First-principles data

With r2SCAN with HSE06 band edges, we obtain for a Cl_O center in Li₂PdO₂ in Immm (Δμ at the growth limit of lowest defect ΔHf) (remark: further charges may be stable) a formation energy E_f of the defect with charge +1 for a Fermi level at the top of the valence band of 1.21 eV and a formation energy E_f of the defect with charge 0 for a Fermi level at the top of the valence band of 3.30 eV.
With r2SCAN+U, we obtain for ZnNiFe₄O₈ in R3m an rms atomic displacement of zinc per Cartesian direction at 298 K of 0.074 angstrom, an rms atomic displacement of nickel per Cartesian direction at 298 K of 0.076 angstrom, an rms atomic displacement of iron per Cartesian direction at 298 K of 0.070 angstrom and an rms atomic displacement of oxygen per Cartesian direction at 298 K of 0.074 angstrom.
With r2SCAN+U shifted to the HSE06 gap, we obtain for ushkovite (MgFe₂(PO₄)₂(OH)₂·8H₂O) a refractive index (589 nm, 5° from c) of 1.61, a n (λ = 589 nm, E at 18° to b) of 1.65 and an index of refraction at 34° to the a-axis for a wavelength of 589 nm of 1.67.
Calculations on thorium brannerite (ThTi₂O₆) with DFT-r2SCAN yield a zz component of the Th electric-field-gradient tensor in its principal axis system of 44.6 ×10²¹ V/m², a ηQ(Th) of 0.92, a magnitude of the Th quadrupole coupling constant of 3351 MHz, a highest NQR transition frequency for Th of 898 MHz, a zz component of the Ti electric-field-gradient tensor in its principal axis system of 1.83 ×10²¹ V/m² and a ηQ(Ti) of 0.63.
With PET-OMAD-S+D3(BJ) (machine-learned potential), we obtain for InGaS3 in Cmc21 (+1% uniaxial strain along [001]) an average volume per atom of 21.2 Å3/atom.
Calculations on a-La-Zr-O-N (cation ratio La:Zr = 50:50, N/(N+O) = 0.25) with r2SCAN+rVV10 (remark: a learned potential made the glass) yield a k_min(300 K) in the Cahill-Pohl model of 0.81 W/(m·K), a Cahill-Pohl minimum thermal conductivity at high temperature of 0.89 W/(m·K), a longitudinal speed of sound of 4.96 km/s and a transverse sound velocity of 2.50 km/s.
With r2SCAN+rVV10, we obtain for Sr₂InBi₂ in Cmc2₁ an indium 5s occupation number per atom of 1.4, an indium 5s band centre (filled states only, Fermi level at zero) of -5.62 eV, an indium 5p occupation number per atom of 2.1, a bismuth 6s occupation number per atom of 1.8, a bismuth 6s band centre (filled states only, Fermi level at zero) of -11.33 eV and a bismuth 6p occupation number per atom of 4.2.
With DFT (LDA), we obtain for ordered W₀.₅Mo₀.₅SSe in Pmm2 a calculated largest gap near EF of 0.666 eV and a calculated energy gap between occupied and unoccupied states of 0.666 eV. When W0.5Mo0.5SSe (alloy, P63/mmc) is measured, the optical gap is 1.74 eV (nanostructure, UV-Vis absorbance).
With r2SCAN with HSE06 band edges, we obtain for a V_O center in wolframite-type scandium niobate in P2/c (4g (0.28, 0.39, 0.06)) (remark: further charges may be stable) a (+2/+1) thermodynamic transition level above the valence band edge of 3.57 eV, a (+2/+1) thermodynamic transition level below the conduction band edge of 1.55 eV, a (+1/0) thermodynamic transition level above the valence band edge of 3.85 eV and a (+1/0) thermodynamic transition level below the conduction band edge of 1.28 eV.
Calculations on a Sn_Sb center in stibnite-type BiSbSe₃ with r2SCAN+rVV10 with HSE06 band edges (remark: further charges may be stable) yield a full width at half maximum of the emission band at 300 K for electron capture at charge 0 of 0.33 eV.
Calculations on LiCrAmF₆ in P2₁/c with r2SCAN+U yield a μ_0M_s of 0.99 T.
With DFT-PBEsol, we obtain for Cd₂CoSn in P6₃/mmc a single-crystal elastic constant C33 of 148.7 GPa, a single-crystal elastic constant C44 of 42.83 GPa, an isotropic Poisson ratio (VRH) of 0.322, a vL (polycrystal) of 4.094 km/s, a transverse elastic wave velocity in the polycrystal of 2.098 km/s and a Debye temperature from elastic wave velocities of 265.5 K.
Calculations on GaN covered by amorphous Al₀.₅P₀.₅O₁.₂₂N₀.₅₂ with r2SCAN with hybrid band edges (remark: a learned potential made the glass) yield a barrier height for holes going from GaN to Al₀.₅P₀.₅O₁.₂₂N₀.₅₂ of 0.465 eV.
With r2SCAN+rVV10, we obtain for C₂₈H₂₈Cu₂I₂N₆S₂ in P-1 a magnitude of the S quadrupole coupling constant of 34.5 MHz, a highest NQR transition frequency for S of 19.4 MHz, a zz component of the I electric-field-gradient tensor in its principal axis system of 33.9 ×10²¹ V/m², a ηQ(I) of 0.55, a magnitude of the I quadrupole coupling constant of 564 MHz and a highest NQR transition frequency for I of 161 MHz.
With DFT-r2SCAN, we obtain for K₂Li₂ZrSe₄ in C2/m an electron effective mass along [010] of 0.26 m_e and an electron mass parallel to the c-axis of 0.73 m_e.
With DFT-HSE06, we obtain for the (010) face of NbRu₂NiAl₂ in Amm2 (slab thickness = 4.2 Å) (remark: doubtful: it includes the strain energy of another functional's geometry) a γ_surf of 2.26 J/m².
With DFT-r2SCAN, we obtain for CdZnS2 in P-4m2 (at 300 K) a lattice thermal conductivity (κl) along [100] of 14 W/(m·K), a lattice thermal conductivity along the b axis of 14 W/(m·K) and a lattice part of the thermal conductivity along c of 13 W/(m·K).
With PET-MAD-S 1.6 (machine-learned potential), we obtain for MgScTa in I4mm (remark: without LO-TO splitting) a highest-frequency Γ mode without LO–TO splitting of 243 cm^-1.
Calculations on BaAg₂GeTe₄ in I222 with r2SCAN+rVV10 yield a mean net atomic charge of Ag from Bader analysis of 0.14 e, a mean net atomic charge of Ba from Bader analysis of 1.43 e, a mean net atomic charge of Ge from Bader analysis of 0.46 e and a mean net atomic charge of Te from Bader analysis of -0.54 e.
Calculations on NbMnGe in P4/nmm with DFT-r2SCAN yield an average volume per atom of 15.0 Å3/atom. As measured, NbMnGe (P-62m) has a volume of 14.94 Å³/atom (diffraction).
Calculations on Zr₄MoZn₃ in P4/mmm with DFT-r2SCAN yield a reflectance at 450 nm of 52 %, a reflectance at 550 nm of 51 %, a reflectance at 633 nm of 51 % and a reflectance at 650 nm of 51 %.
With HSE12s, we obtain for the (010) face of In₂B₂PAs₃ in Cm (slab thickness = 5.6 Å) an E_vac − E_CBM of 4.80 eV.
Calculations on CaZnOSe in Cmc2₁ with DFT-r2SCAN yield an average electron effective mass of 0.26 m_e.
Calculations on electrons in the conduction band of AuGa₅Te₈ in C2 with HSE06 with spin–orbit coupling yield a Seebeck coefficient (1e+18 cm⁻³ doping, 300 K) of -282 uV/K, a Seebeck coefficient (1e+19 cm⁻³ doping, 300 K) of -132 uV/K and a Seebeck coefficient (1e+20 cm⁻³ doping, 300 K) of -53 uV/K.
Calculations on the (110) face of MnRuO₄ in I4₁md (terminated by 2 O over MnRu) with DFT-r2SCAN yield a direction-averaged surface stress (tensile positive) of 1.0 N/m.
With DFT-r2SCAN, we obtain for ordered Na₀.₅Li₀.₅ZnF₃ in C2/c a Li–F nearest-neighbor distance of 1.84 angstrom, a Zn–F nearest-neighbor distance of 1.87 angstrom and a Na–F nearest-neighbor distance of 2.32 angstrom.
With DFT-r2SCAN, we obtain for K₂YNb₅O₁₅ in Cmmm a zz component of the K electric-field-gradient tensor in its principal axis system of 1.84 ×10²¹ V/m², a ηQ(K) of 0.53, a magnitude of the K quadrupole coupling constant of 2.68 MHz, a highest NQR transition frequency for K of 1.40 MHz, a zz component of the Y electric-field-gradient tensor in its principal axis system of 9.08 ×10²¹ V/m² and a ηQ(Y) of 0.43.
With DFT-HSE06, we obtain for C₁₁H₁₁N₃O₂S in P-1 a calculated smallest valence-to-conduction band separation at the same k-point of 4.35 eV and a calculated Eg (with SOC) of 4.24 eV.
With r2SCAN+rVV10, we obtain for amorphous tin indium oxide (Sn₀.₅₂In₀.₄₈O₁.₇₆) (remark: a learned potential made the glass) an electronic contribution to the dielectric constant of 4.34 and a static dielectric constant of 15.0.
With DFT-PBEsol, we obtain for La₂VNiO₆ in R-3 (under biaxial strain of +0.5% in the (0001) plane) (remark: not the ground state) an average volume per atom of 11.6 Å3/atom.
Calculations on Bi₂Se in P-3m1 with r2SCAN+rVV10 (remark: metallic, and in good metals electrons carry most of the heat) yield a K/μ of 1.89, a longitudinal wave velocity of 2.69 km/s, a transverse speed of sound of 1.50 km/s, an average elastic wave velocity vm of 1.67 km/s, a T_Debye of 157 K and a minimum phonon thermal conductivity of 0.32 W/(m·K).
With DFT-r2SCAN, we obtain for Zr2V3Mn in R-3m a lightness (L*) of 82, an a* of 2, a color parameter b* of 5 and a metric chroma C*ab of 6.